Calculated properties

With DFT (r2SCAN), we obtain for the V2YLaO8 (101) surface [I-4m2] (terminated by Y over 2 O, from the bulk band edges) a surface IP of 6.3 eV.
With r²SCAN+rVV10 shifted to the HSE06 gap, we obtain for Hg2AgRb2Cl8 [C2/m] a calculated energy difference ΔE (absorption onset minus band gap) of 0.01 eV, a direct-transition absorption onset at α = 10 × 10⁴ cm⁻¹ of 1.68 eV, a direct absorption coefficient at 589 nm of 0.00 per μm and an ideal solar cell efficiency for a 0.5 μm thick absorber with direct absorption only of 10.8 %.
Calculations on InCoMn2 [F-43m] ((111)-plane biaxial strain: -1.5%, cell clamped out of plane) with DFT (r2SCAN) (remark: not the ground state) yield a minimum optical phonon frequency ω_min at the Γ point (imaginary modes negative) of 151.1 cm-1.
Calculations on Al3BS6 [P63] with DFT (r2SCAN) yield a net magnetization of 0.0 Bohr magnetons per atom.
Calculations on PtAlMo6 [P-4m2] (periodic 2/2 multilayer) with DFT (r2SCAN) yield a calculated band gap of 0.0 eV.
Calculations on Hf3Se2 [I4/mmm] with DFT (LDA) yield a cell volume per atom of 20 Å³ per atom.
Calculations on ordered Mg0.25Hg0.5Cd0.25Se [I-42m] with r²SCAN+rVV10 yield a cell volume per atom of 28 Å³ per atom.
With r²SCAN on a learned potential's paths, we obtain for vacancy-mediated Co self-diffusion in Ga2Co21B6 [Fm-3m] (path: the easiest) a migration energy of 1.59 eV.
Calculations on electrons in Sr6CdSn(BO3)6 [R-3] with r²SCAN + SOC yield a S (300 K, doping 1e+18 cm⁻³) of -424 uV/K, a S (300 K, doping 1e+19 cm⁻³) of -232 uV/K and a S (300 K, doping 1e+20 cm⁻³) of -79 uV/K.
Calculations on BiMg2Cs2Sb [P4mm] with r²SCAN+rVV10 yield a Bader volume averaged over Cs sites of 41.4 Å³, a Bader volume averaged over Mg sites of 8.4 Å³, a Bader volume averaged over Bi sites of 60.5 Å³ and a Bader volume averaged over Sb sites of 59.3 Å³.
With DFT (r2SCAN), we obtain for Ca2Au3AlGe4 [P-4m2] an average Ca Bader charge of 1.45 e, an average Au Bader charge of -1.02 e, an average Al Bader charge of 1.64 e and an average Ge Bader charge of -0.37 e.
Calculations on Cu3Ir3S8 [R-3m] with DFT (r2SCAN) yield an unscreened plasma frequency of 1.38 eV, an RMS Fermi velocity of 1.46 ×10⁵ m/s, a ρλ of 40.9 ×10⁻¹⁶ Ω m², a plasma frequency along the direction where it is lowest of 1.34 eV, a ħω_p (max) of 1.46 eV and a product of resistivity and electron mean free path along the most favourable axis of 38.6 ×10⁻¹⁶ Ω m².
Calculations on Mg2Ni3Sn [P63/mmc] with DFT (r2SCAN) yield an elastic stiffness C11 of 197 GPa, an elastic stiffness C12 of 69.1 GPa, an elastic stiffness C13 of 75.4 GPa, an elastic stiffness C33 of 230 GPa and an elastic stiffness C44 of 38.0 GPa.
Calculations on BaVSbO6 [P-31c] with DFT (r2SCAN) yield a band-gap shift per unit pressure of -2.8 meV/GPa, a calculated V(dE_g/dV) of 0.24 eV, a calculated logarithmic volume derivative of the minimum direct bandgap of 0.24 eV and a bulk modulus (K) of 88.4 GPa.
Calculations on conduction electrons in orthorhombic GeS2 with HSE06 + SOC yield a peak thermoelectric power factor per relaxation time at 300 K of 9.8 ×10¹⁰ W/(m K² s), a peak thermoelectric power factor per relaxation time at 600 K of 23 ×10¹⁰ W/(m K² s) and a peak thermoelectric power factor per relaxation time at 900 K of 35 ×10¹⁰ W/(m K² s).
Calculations on TaW5Ti2 [I4/mmm] with DFT (r2SCAN) yield a theoretical density of 15.45 g/cm^3, an avg. NN distance r_NN of 2.753 Å, a lattice parameter a of 6.371 Å, a c-axis lattice parameter of 6.331 Å and an average distance from the Ti site to its 8 nearest neighbors of 2.753 Å.
With DFT (r2SCAN), we obtain for recoil-free γ-ray resonance absorption by tin-119 in SnAu5Ca6 [Immm] a chemical isomer shift of tin relative to SnO2 or CaSnO3 of 2.07 mm/s, a quadrupolar splitting for Sn of 0.80 mm/s, a V_zz(Sn) of -9.45 ×10²¹ V/m² and a (V_xx − V_yy)/V_zz at the Sn site of 0.35.
With TPSS, we obtain for K2NiF4-type Ca2GeO4 [I4/mmm] (uniaxially strained by +1.5% along [110]) a cell volume per atom of 12 Å³ per atom. Experimentally, unstrained Ca2GeO4 (Pnma) has a volume of 14.46 Å³/atom (295 K, diffraction).
Calculations on AlPt4Cd3 [I4/mmm] with DFT (r2SCAN) yield a calculated band gap of 0.0 eV.
With DFT (r2SCAN), we obtain for Rh4ZrMg3 [R-3m] an interband part of Im ε(ω) at a photon energy of 3 eV of 12 and an interband part of Im ε(ω) at a photon energy of 5 eV of 8.1.
With r²SCAN+rVV10, we obtain for Na3Ca3AlSb4 [P63mc] (at 300 K) a median MFP of heat-carrying phonons of 33 nm, a median group velocity of heat-carrying phonons of 2.0 km s⁻¹ and a κ-weighted median phonon relaxation time of 13 ps.
With DFT (r2SCAN), we obtain for Tl4NaF12 [I4/mmm] a calculated band gap of 0.0 eV.
With r²SCAN+rVV10, we obtain for ordered Sn3PSe1.5S0.5 [C2/m] a lightness in the CIE L*a*b* color space of 85, a redness (a*) of -4, a b* value of -1 and a CIE 1976 a,b chroma of 4.
Calculations on the (001) surface of SnS [Cmcm] (ending in half a plane of SnS over SnS, from the bulk band edges) with hybrid DFT (HSE06) yield a surface electron affinity χ of 4.1 eV. In experiments on SnS (Pnma), the surface electron affinity is 3.65 eV (single crystal, 300 K, XPS and IPES).